compound & method & cell volume \\
\hline
Co2HfSn (Heusler, Fm-3m, 16 atoms per cell) & experiment & 241.5 Å³, or 15.09 Å³ per atom \\
BaGe (Cmcm, 8 atoms per cell, X-ray diffraction) & experiment & 260.3 Å³, or 32.53 Å³ per atom \\
CdAu (Pm-3m, 2 atoms per cell, diffraction) & experiment & 36.59 Å³, or 18.30 Å³ per atom \\
GdB6 (cubic, CsCl type, Pm-3m, 7 atoms per cell) & experiment & 69.32 Å³, or 9.90 Å³ per atom \\
Ti3SnC2 (P63/mmc, Z = 2, polycrystal, X-ray diffraction) & experiment & 158.9 Å³, or 13.24 Å³ per atom \\
Al2O3 (hexagonal, R-3c, hexagonal axes, 30 atoms per cell, single crystal) & experiment & 254.9 Å³, or 8.50 Å³ per atom \\
CuS2 (cubic, Pa-3, Z = 4, synthesised at high pressure) & experiment & 194.1 Å³, or 16.18 Å³ per atom \\
LiNH2 (tetragonal, I-4, Z = 8) & experiment & 256.5 Å³, or 8.02 Å³ per atom \\
C22H12N6NiS4 (P-1, Z = 1, 293 K, diffraction) & experiment & 545.1 Å³, or 12.11 Å³ per atom \\
CsNi2Se2 (I4/mmm, Z = 2, powder X-ray diffraction) & experiment & 229.3 Å³, or 22.93 Å³ per atom \\
VAl3 (TiAl3 type (D0_22), I4/mmm, 16 atoms per cell, face-centred tetragonal cell) & experiment & 237.8 Å³, or 14.86 Å³ per atom \\
C10H22I2N10NiS2 (P-1, 47 atoms per cell, 293 K, diffraction) & experiment & 549.1 Å³, or 11.68 Å³ per atom \\
SrV6O11 (P63mc, Z = 2, 295 K, diffraction) & experiment & 377.1 Å³, or 10.48 Å³ per atom \\
Cu4Sn7S16 (R-3m, hexagonal axes, Z = 3) & experiment & 1695 Å³, or 20.92 Å³ per atom \\
VCu13Sn3S16 (P-43n, Z = 2, 293 K, diffraction) & experiment & 1249 Å³, or 18.93 Å³ per atom \\
TiTe3O8 (winstanleyite, Ia-3, Z = 8) & experiment & 1318 Å³, or 13.73 Å³ per atom \\
C8H7NO2 (P21, Z = 2, 110 K, diffraction) & experiment & 354.9 Å³, or 9.86 Å³ per atom \\
TiH2 (fcc, Fm-3m, Z = 4) & experiment & 87.53 Å³, or 7.29 Å³ per atom \\
SiO2 (tridymite, hexagonal HC, P63/mmc, 12 atoms per cell, high-temperature form, exists above 465 C) & experiment & 182.6 Å³, or 15.22 Å³ per atom \\
KCdAu3C6N6 (P312, Z = 1, 295 K, diffraction) & experiment & 335 Å³, or 19.70 Å³ per atom \\
TiCdO3 (R-3, hexagonal axes, Z = 6, diffraction) & experiment & 355.6 Å³, or 11.85 Å³ per atom \\
PrCd3P3 (P63/mmc, 14 atoms per cell, diffraction) & experiment & 329.2 Å³, or 23.51 Å³ per atom \\
C13H5FN2S (P-1, Z = 2, 298 K, diffraction) & experiment & 511.6 Å³, or 11.63 Å³ per atom \\
C5H5O4N3 (P21/c, 68 atoms per cell, 295 K, diffraction) & experiment & 677.1 Å³, or 9.96 Å³ per atom \\
La4MnSe6O (P63mc, 24 atoms per cell, diffraction) & experiment & 583.4 Å³, or 24.31 Å³ per atom \\
CsFeBP3O11 (Pnma, Z = 4, 293 K, diffraction) & experiment & 909.6 Å³, or 13.38 Å³ per atom \\